formula, space group, case, theory, remark, result, measured
hexagonal BaAu₂ intermetallic, #191, -, r2SCAN, -, ωp 4.2 eV; ⟨v_F²⟩^(1/2) 0.84 ×10⁶ m/s; logarithmic moment ωln of the Eliashberg function 6.0 meV; λ-weighted rms phonon frequency √⟨ω²⟩ 7.2 meV; product λ⟨ω²⟩ of electron-phonon coupling strength and mean-square phonon energy 15 meV²; energy below which phonons contribute 50% of the EPC constant λ 5.4 meV, -
VS₂/1L-α-In₂Se₃ (tetrahedral In down) contact, -, -, r2SCAN+rVV10, -, unrelaxed separation energy per unit area 0.260 J/m2; interlayer distance 3.33 Å; work function Φ of the contact 5.68 eV; VL shift on addition of the two-dimensional layer 0.941 eV, -
orthorhombic Sr₃Pd₂Ag₉ intermetallic, #71, -, r2SCAN, -, DOS at the Fermi level 0.35 per eV per atom, -
tetragonal Ta₃VW₂ intermetallic, #123, "(110) surface, 9.0 Å film", r2SCAN, -, average nearest-neighbour interatomic distance 2.692 Å; slab thickness between the outermost nuclei 6.733 Å; closest atom–atom distance 2.640 Å, -
tetragonal Sc₃MnRu₄ intermetallic, #123, -, r2SCAN, -, mean atomic volume 15.6 Å³/atom, -
monoclinic Cd₃In₃P₃Se₂S, #8, -, HSE06, -, frequency of the lowest Γ-point optical mode (negative values denote imaginary frequencies) 47.37 cm⁻¹, -
CsAuS, Cmcm, electrons, HSE06 + spin-orbit coupling, -, maximum power factor divided by relaxation time at 300 K with a Seebeck coefficient magnitude of at least 100 μV/K 4.1 ×10¹⁰ W/(m K² s); maximum power factor divided by relaxation time at 600 K with a Seebeck coefficient magnitude of at least 100 μV/K 11 ×10¹⁰ W/(m K² s); maximum power factor divided by relaxation time at 900 K with a Seebeck coefficient magnitude of at least 100 μV/K 28 ×10¹⁰ W/(m K² s), -
cubic VRh₃ (100) deposited on cubic LiTl (100), -, -, r2SCAN+rVV10, -, work of interfacial separation 2.75 J/m2; shortest interatomic distance across the interface 2.54 Å; interfacial contact potential 1.79 eV, -
cobalt(II) aluminate spinel, -, "(100) surface, terminated by half a plane of Co over 2 O", r2SCAN+U, -, energy separation of unfilled surface states below the conduction-band bottom 1.49 eV; mean in-plane tensile surface stress 2.1 N/m, -
tetragonal CsSrH₂F, #123, at 1 GPa, r2SCAN, -, relative change in volume ΔV/V0 -3.611 %, -
monoclinic scandium hafnium titanium nitride Sc₂HfTi₃N₆, #12, -, r2SCAN, -, number of electrons in occupied 3d states per Sc atom 1.6; band center ε_3d − EF of occupied Sc states -4.32 eV; number of electrons in occupied 5d states per Hf atom 2.3; band center ε_5d − EF of occupied Hf states -4.85 eV; number of electrons in occupied 3d states per Ti atom 2.4; band center ε_3d − EF of occupied Ti states -3.83 eV, -
rhombohedral radium gallium bromide RaGa₂Br₆, #146, -, HSE06+D3(BJ), -, calculated bandgap energy 4.19 eV, -
PtAs2, Pa-3, "Se on As's site, in the growth that favours it most", r2SCAN with HSE06 band edges, further charges may be stable, E_form (EF at midgap) 0.04 eV, -
tetragonal W₂NbIr intermetallic, #131, on the lattice of Ta2NbIr, PBEsol, -, density of states N(E) averaged over approximately EF ± 0.2 eV 1.212 states/eV per atom, -
monoclinic CaGe₂O₅, -, -1.2% biaxial strain in the (100) plane, PBEsol, -, calculated lowest direct band-gap energy E_dir 2.936 eV, -
perovskite sodium uranate(V), -, -, r2SCAN+U, -, CBM effective mass 3.00 m_e, -
orthorhombic ytterbium dibromide, #61, -, r2SCAN+rVV10, -, elastic stiffness constant C44 20.3 GPa; elastic stiffness constant C55 14.9 GPa; elastic stiffness constant C66 13.6 GPa, -
1T-zirconium(IV) telluride, #164, -, rev-vdW-DF2, -, formation energy per atom -0.90 eV/atom, "formation enthalpy -294.1 kJ/mol, or -1.016 eV/atom (powder, 298.15 K, fluorine combustion calorimetry)"
monoclinic strontium calcium iodide SrCaI₄, #10, "+2% biaxial strain in the (100) plane, other dimensions held", r2SCAN+D3(BJ), -, "strain-induced change in total energy 3.744 meV per atom; average in-plane normal stress (+ tensile, − compressive) 0.665 GPa", -
monoclinic rubidium chlorochromate, #14, -, r2SCAN, -, effective electron mass in the b direction 5.4 m_e; effective electron mass at 15° to the [101] direction 17 m_e; effective electron mass at 15° to the [101̄] direction 25 m_e, -
"melt-quenched amorphous iron-cobalt-niobium (65 at.% Fe, 18 at.% Co and 17 at.% Nb)", -, -, r2SCAN, a learned potential made the glass, density ρ 8.11 g cm⁻³, -
tetragonal NiAgAl₄ intermetallic, #123, -, LDA, -, frequency of the lowest Γ-point optical mode (negative values denote imaginary frequencies) 138.3 cm⁻¹, -
orthorhombic lanthanum gallium germanide La₃Ga₄Ge₄, #71, -, r2SCAN, -, La 5d partial density of states at the Fermi level per eV per La atom 0.57; La 4f partial density of states at the Fermi level per eV per La atom 0.13; Ga 4s partial density of states at the Fermi level per eV per Ga atom 0.11; Ga 4p partial density of states at the Fermi level per eV per Ga atom 0.21; Ge 4s partial density of states at the Fermi level per eV per Ge atom 0.11; Ge 4p partial density of states at the Fermi level per eV per Ge atom 0.19, -
tetragonal cerium silver germanide CeAg₂Ge₂, #139, -, r2SCAN, -, interband contribution to ε2 at 0.5 eV 17; interband contribution to ε2 at 0.75 eV 40; interband contribution to ε2 at 1 eV 39; interband contribution to ε2 at 1.25 eV 27; interband contribution to ε2 at 1.5 eV 20; interband contribution to ε2 at 2 eV 17, -
ScGa7N8, Cm, "Sc vacancy, in the growth that favours it most", r2SCAN with HSE06 band edges, -, E_form (EF at midgap) 5.94 eV, -
orthorhombic TiTaRuCo intermetallic, #47, "manganese on the cobalt site (MnCo), 1 in 8", PBEsol+DMFT, -, largest paramagnetic-state d-shell local moment at long times 1.050 μB; instantaneous d-shell moment (maximum over sites) 1.840 μB, -
rhombohedral americium zirconium titanium oxide Am₄Zr₃TiO₁₄, #166, -, r2SCAN, -, Ti–O nearest-neighbor distance 1.98 Å; Zr–O nearest-neighbor distance 2.09 Å; Am–O nearest-neighbor distance 2.28 Å, -
rhombohedral Sn₂Ge₃SeTe₄, #160, -, LDA, -, hole effective mass (harmonic mean over directions) 0.315 m_e, -
orthorhombic Ba(SCN)Cl·H₂O, #62, -, r2SCAN+rVV10, -, "Cl rms displacement from equilibrium along a, ⟨u_a²⟩^(1/2), at 298 K 0.122 Å; rms displacement u_rms of Cl along [010] at T = 298 K 0.135 Å; square root of the c-axis mean-square displacement (MSD) of Cl at 298 K 0.135 Å", -
tetragonal yttrium nickel silicide YNi₂Si₂, #139, -, r2SCAN, -, mean atomic volume 14.8 Å³/atom, volume 14.97 Å³/atom (diffraction)
tetragonal cobalt iron chromium oxide CoFeCrO₄, #76, -, r2SCAN+U, -, calculated minimum vertical gap between the valence and conduction bands 2.11 eV, -
TiN (001) on top of polar orthorhombic hafnia-structured HfO₂ (110), -, -, r2SCAN+rVV10, -, interfacial distance 1.98 Å, -